Measurements on Sc2Se3 (Fddd) find a band gap of 2.13 eV. We ran r²SCANh on Sc2Se3 in P-3m1 and found that its computed direct band gap is 2.783 eV.
When In0.5Ga0.5N (alloy, wurtzite, P63mc) is measured, the band gap is 1.75 eV (film, 295 K, optical absorption). We ran HSE06 on InGaN2 in #115 (at 20 GPa) and found that its computed direct band gap is 1.855 eV.